We ran DFT (r2SCAN) on V<sub>12</sub>Rh<sub>3</sub>Si (Pmmm) and found that its lightness in the CIE L*a*b* color space is 86, its redness (a*) is -2, its b* coordinate in CIELAB colour space is 5 and its chroma in the CIE L*a*b* colour space is 5.
When Cu<sub>4</sub>FeGe<sub>2</sub>S<sub>7</sub> (C2) is calculated with DFT (r2SCAN), the nearest-neighbour bond length d(Ge–S) is 2.22 angstrom, the nearest-neighbour bond length d(Cu–S) is 2.27 angstrom and the nearest-neighbour bond length d(Fe–S) is 2.31 angstrom.
When MnNb2O6 (C2/m) is calculated with r²SCAN+U, the bulk/shear modulus ratio is 2.32, the longitudinal wave velocity is 6.11 km s⁻¹, the transverse sound velocity is 3.19 km s⁻¹, the mean acoustic wave velocity is 3.57 km s⁻¹, the Debye characteristic temperature is 455 K and the κ<sub>L</sub>,min is 1.3 W/mK.
When BaBi2Al2O7 (R32) is calculated with DFT (r2SCAN), the electronic part of the relative permittivity (ε<sub>el</sub>) is 3.37, the ionic part of the relative permittivity is 8.15, the refractive index is 1.84, the birefringence Δn is 0.121, the sub-gap reflectivity R is 0.087 and the electronic polarizability is 22.4 Å³ per formula unit.
In the lab, CeCo3B2 (P6/mmm) shows a volume of 11.23 Å³/atom (diffraction). We ran PBE0 on CeCo3B2 (P6/mmm) and found that its average volume per atom is 12 Å^3/atom.
When N<sub>O</sub> in melt-quenched amorphous O-La-Al (20 at.% La and 20 at.% Al, balance O) (mean value for the sites sampled) is calculated with hybrid DFT (HSE06) (remark: this method failed its lab check; a learned potential made the glass), the effective U for charge state 0 is 0.05 eV.
We ran r²SCAN+rVV10 on NaTlZrCl<sub>6</sub> (P-31c) and found that its ΔH<sub>f</sub> is -2.0 eV per atom.
We ran hybrid DFT (HSE06) on SrCa2As2 (P-3m1) and found that its calculated band gap is 2.2 eV.
We ran DFT (r2SCAN) on La3Ge2Si2 (C2/m) and found that its D(E<sub>F</sub>) is 0.35 per eV per atom.
When S<sub>O</sub> in Hf<sub>3</sub>ZrO (Pm-3m) (1 of 8 replaced) is calculated with hybrid DFT (HSE06), the energy of substitution is 2.4 eV.
When Tl<sub>2</sub>SeCl<sub>2</sub>Br<sub>4</sub> (I4/m) is calculated with DFT (PBEsol), the electron effective mass m* is 0.37 mₑ.
We ran DFT (LDA) on Ti<sub>2</sub>FePt<sub>9</sub> (P4/mmm) (remark: not the ground state) and found that its density of states N(E) averaged over approximately E<sub>F</sub> ± 0.4 eV is 0.774 states/eV per atom, its spin polarization P close to the Fermi level is -31.34 % and its maximum site-projected spin moment is 3.228 Bohr magnetons.
We ran r²SCAN+rVV10 on the 119Sn Mössbauer spectrum of Ca2SnBi2 (P63/mmc) and found that its δ(Sn) relative to CaSnO<sub>3</sub> or SnO<sub>2</sub> is 2.65 mm/s, its electric quadrupole splitting at the tin nucleus is -0.33 mm/s, its electric field gradient (EFG) V<sub>zz</sub> at tin nuclei is 4.04 ×10²¹ V/m² and its Sn-site field-gradient asymmetry parameter is 0.00.
We ran DFT (PBEsol) on Pb<sub>3</sub>Si<sub>5</sub> (R3m) and found that its second-order elastic constant C<sub>33</sub> is 107.0 GPa, its second-order elastic constant C<sub>44</sub> is 27.84 GPa, its ν (Hill average) is 0.266, its longitudinal acoustic velocity (polycrystalline average) is 4.013 km s⁻¹, its transverse wave speed c<sub>T</sub> in a polycrystalline solid is 2.267 km s⁻¹ and its Debye temperature from elastic constants is 250.6 K.
We ran DFT (r2SCAN) on Mo<sub>3</sub>S<sub>4</sub> (P-1) and found that its magnetic moment is 0.0 Bohr magnetons per atom.
We ran HSE06 + spin-orbit coupling on conduction-band electrons in half-Heusler ZrNiSn and found that its thermoelectric power (TEP) at 600 K with doping of 1e+18 per cubic centimetre is -454 uV/K, its thermoelectric power (TEP) at 600 K with doping of 1e+19 per cubic centimetre is -410 uV/K, its thermoelectric power (TEP) at 600 K with doping of 1e+20 per cubic centimetre is -221 uV/K and its thermoelectric power (TEP) at 600 K with doping of 1e+21 per cubic centimetre is -73 uV/K.
When CuSiS<sub>2</sub>Se (C2/m) ((001) plane strained biaxially by +3.6%) is calculated with DFT (LDA), the density of states N(E) averaged over approximately E<sub>F</sub> ± 0.2 eV is 0.625 states/eV per atom.
We ran DFT (r2SCAN) on GdTa<sub>3</sub>O<sub>9</sub> (P2<sub>1</sub>/m) and found that its average Bader volume of Gd is 14.3 Å^3, its average Bader volume of Ta is 9.1 Å^3 and its average Bader volume of O is 13.5 Å^3.
We ran r²SCAN+rVV10 on RbKNiH<sub>6</sub> (P3m1) and found that its calculated minimum vertical gap between the valence and conduction bands is 3.64 eV.
When Hf<sub>2</sub>AlSi<sub>2</sub> (Immm) is calculated with DFT (PBEsol), the average volume per atom is 16 Å^3/atom.
When HgCd<sub>3</sub>O<sub>4</sub> (Pmmm) (under uniaxial strain of +3% in the [010] direction) is calculated with DFT (r2SCAN), the maximum first-shell Hg–neighbour separation r<sub>max</sub> is 2.431 angstrom and the ⟨ε<sub>⊥</sub>⟩ is -1.039 %.
We ran PET-MAD-S 1.6 (machine-learned potential) on Na<sub>2</sub>AgPO<sub>4</sub> (I-42m) and found that its lowest optical phonon frequency at Γ (imaginary shown as negative) is 64.68 cm⁻¹, its orientation-averaged phonon thermal conductivity at 300 K is 1.706 W/mK, its phonon thermal conductivity perpendicular to the c-axis at 300 K is 1.786 W/mK, its c-axis component of the lattice thermal conductivity tensor at 300 K is 1.547 W/mK and its mean phonon thermal conductivity κ<sub>ph</sub> at 300 K, excluding phonon-isotope scattering is 1.707 W/mK.
When cubic GaSb(100) on tetragonal CuInTe<sub>2</sub>(001), coincidence cell 2 is calculated with r²SCAN+rVV10 (remark: not checked against measurements), the hole barrier from GaSb into CuInTe<sub>2</sub> is -0.13 eV and the electron barrier from CuInTe<sub>2</sub> into GaSb is -0.13 eV.
We ran DFT (r2SCAN) on Cs<sub>4</sub>Au<sub>2</sub>O (C2/m) and found that its Cs 5p orbital occupancy per atom is 5.9, its occupied Cs 5p band center relative to the valence band maximum is -8.89 eV, its Au 5d orbital occupancy per atom is 10, its occupied Au 5d band center relative to the valence band maximum is -2.76 eV, its O 2p orbital occupancy per atom is 5.4 and its occupied O 2p band center relative to the valence band maximum is -0.25 eV.
We ran DFT (r2SCAN) on L12 NbRh<sub>3</sub> and found that its mean atoms-in-molecules (AIM) charge on Nb is 1.50 e and its mean atoms-in-molecules (AIM) charge on Rh is -0.50 e.
When holes in BaGeSi3O9 (P-6c2) is calculated with r²SCAN + spin-orbit coupling, the thermoelectric power (TEP) at 900 K with doping of 1e+18 per cubic centimetre is 796 uV/K, the thermoelectric power (TEP) at 900 K with doping of 1e+19 per cubic centimetre is 598 uV/K, the thermoelectric power (TEP) at 900 K with doping of 1e+20 per cubic centimetre is 400 uV/K and the thermoelectric power (TEP) at 900 K with doping of 1e+21 per cubic centimetre is 203 uV/K.
We ran hybrid DFT (HSE06) on nickel hopping between interstitial positions in cuprite Cu<sub>2</sub>O (q=+1, unpaired electrons: 1) (remark: this method missed its lab check) and found that its three-dimensional diffusion barrier is 0.34 eV.
When MnPd<sub>5</sub>Sb (P4/mmm) is calculated with DFT (r2SCAN), the rigidity modulus is 54.5 GPa, the modulus of elasticity is 146 GPa, the Poisson's ratio ν is 0.34, the ρ<sub>calc</sub> is 10.1 g/cm³, the B is 148 GPa and the universal anisotropy index (5G_V/G<sub>R</sub> + K<sub>V</sub>/K<sub>R</sub> − 6) is 0.76.
When conduction-band electrons in Na<sub>3</sub>BS<sub>3</sub> (C2/c) is calculated with r²SCAN + spin-orbit coupling, the thermoelectric power (TEP) at 900 K with doping of 1e+18 per cubic centimetre is -773 uV/K, the thermoelectric power (TEP) at 900 K with doping of 1e+19 per cubic centimetre is -574 uV/K, the thermoelectric power (TEP) at 900 K with doping of 1e+20 per cubic centimetre is -376 uV/K and the thermoelectric power (TEP) at 900 K with doping of 1e+21 per cubic centimetre is -179 uV/K.
When Sr<sub>3</sub>Cu<sub>2</sub>Zn<sub>2</sub>Bi<sub>4</sub> (P-3m1) is calculated with hybrid DFT (HSE06), the calculated band gap with SOC is 0.00 eV.
When MnCo2Ge (Fm-3m) is calculated with PET-OMat-S (machine-learned potential), the lowest optical phonon frequency at Γ (imaginary shown as negative) is 214.0 cm⁻¹.
When the B<sub>Ge</sub>-B<sub>Si</sub> associate in zinc-blende SiGe (ordered arrangement of the alloy atoms) is calculated with hybrid DFT (HSE06) (remark: B_Si(-1) can rearrange into a lower defect), the pairing energy (Fermi energy at the valence band edge, positive = bound) is -0.92 eV, the pairing energy (Fermi energy at mid-gap, positive = bound) is -0.92 eV, the pairing energy (Fermi energy at the conduction band edge, positive = bound) is -0.92 eV and the pairing energy (neutral defects, positive = bound) is -0.92 eV.